At the r2SCAN meta-GGA level, Ba$_2$O(O$_2$) (C2/m, monoclinic) shows a formation enthalpy of -2.35 eV atom⁻¹.
According to r2SCAN meta-GGA, Ca5Ag2Bi (I4/mcm) has a formation enthalpy of -0.49 eV atom⁻¹.
According to r2SCAN meta-GGA, ZnIn$_4$ (I4/mmm, tetragonal) has a formation enthalpy of 0.06 eV atom⁻¹.
At the r2SCAN meta-GGA level, RbKTl2O2 (Cm) shows a formation enthalpy of -1.09 eV atom⁻¹.
At the B3LYP level, Sr$_3$Cr$_2$O$_8$ (R$\bar{3}$m, rhombohedral) shows a formation enthalpy of -2.66 eV atom⁻¹.
According to r2SCAN meta-GGA, ZrNb2C2 (R3m) has a formation enthalpy of -0.70 eV atom⁻¹.
At the r²SCAN+U level, Er$_2$Cu(SO$_4$)$_2$(TeO$_3$)$_2$ (P$\bar{1}$, triclinic) shows a formation enthalpy of -2.10 eV atom⁻¹.
At the r2SCAN meta-GGA level, HfFeSb (P6$_3$mc, hexagonal) (remark: doubtful) shows a formation enthalpy of -0.28 eV atom⁻¹.
According to optPBE-vdW, tetragonal As3 K1 Zn4 (P4/mmm) has a formation enthalpy of -0.30 eV atom⁻¹.
At the r²SCAN+rVV10 level, TlPdInCl6 (P312) shows a formation enthalpy of -1.12 eV atom⁻¹.
According to r2SCAN meta-GGA, Sc$_2$RhGa (Fm$\bar{3}$m, cubic) has a formation enthalpy of -0.82 eV atom⁻¹.
At the HSE06 hybrid DFT level, NbTaCr (Imma, orthorhombic) shows a formation enthalpy of 0.37 eV atom⁻¹.
According to r2SCAN meta-GGA, Co$_2$Ni$_3$Rh (C2/m, monoclinic) has a formation enthalpy of 0.02 eV atom⁻¹.
According to r2SCAN meta-GGA, Sc5Pt2Bi (Cmcm) has a formation enthalpy of -0.94 eV atom⁻¹.
At the r²SCAN-L level, NbPtNi$_4$ (F$\bar{4}$3m, cubic) shows a formation enthalpy of -0.35 eV atom⁻¹.
At the r2SCAN meta-GGA level, YHfPt (P4/nmm, tetragonal) shows a formation enthalpy of -0.94 eV atom⁻¹.
According to HSE06+D3, BiScTe$_3$ (Pnma, orthorhombic) has a formation enthalpy of -0.82 eV atom⁻¹.
At the GGA-PBEsol level, Ca$_3$MgZn$_3$ (Imm2, orthorhombic) shows a formation enthalpy of -0.16 eV atom⁻¹.
As measured, Ag2SO4 (Fddd) has a formation enthalpy of -716 kJ/mol (298.15 K, evaluated thermochemical table). At the r2SCAN meta-GGA level, thenardite-type silver sulfate shows a formation enthalpy of -0.99 eV atom⁻¹.
At the GGA-PBEsol level, Ni$_2$Pd$_2$GeSi (P4/mmm, tetragonal) ((2,2) superlattice) shows a formation enthalpy of -0.42 eV atom⁻¹.
At the r2SCAN meta-GGA level, HoMn$_2$ (P6$_3$/mmc, hexagonal) shows a formation enthalpy of -0.10 eV atom⁻¹.
According to r²SCAN+rVV10, ordered LaI$_{2.5}$Cl$_{0.5}$ (Pm, monoclinic) has a formation enthalpy of -1.93 eV atom⁻¹.
According to rSCAN, ordered Hg$_{0.2}$Zn$_{0.8}$S (I$\bar{4}$, tetragonal) (remark: doubtful: it includes the strain energy of another functional's geometry) has a formation enthalpy of -0.85 eV atom⁻¹.
At the r2SCAN meta-GGA level, Rh$_2$CoAl$_3$ (P4/mmm, tetragonal) shows a formation enthalpy of -0.97 eV atom⁻¹.
According to r2SCAN meta-GGA, PbAl$_2$SnO$_6$ (Amm2, orthorhombic) has a formation enthalpy of -2.25 eV atom⁻¹.
According to r²SCAN+U, SrCmVO$_4$ (Aem2, orthorhombic) has a formation enthalpy of -3.13 eV atom⁻¹.
According to GGA-PBEsol, NiAlP (F$\bar{4}$3m, cubic) has a formation enthalpy of -0.58 eV atom⁻¹.
According to r2SCAN meta-GGA, Ta$_4$Rh$_2$N (Fd$\bar{3}$m, cubic) has a formation enthalpy of -0.73 eV atom⁻¹.
At the r2SCAN meta-GGA level, ScMg2Ni (I4/mmm) shows a formation enthalpy of -0.19 eV atom⁻¹.
At the r²SCAN+rVV10 level, ScHfNi$_4$Si$_2$ (Amm2, orthorhombic) shows a formation enthalpy of -0.75 eV atom⁻¹.
According to r2SCAN meta-GGA, ZrAuGa (P63mc) has a formation enthalpy of -0.69 eV atom⁻¹.
According to r2SCAN meta-GGA, LiNdGe$_2$ (Pnma, orthorhombic) has a formation enthalpy of -0.75 eV atom⁻¹.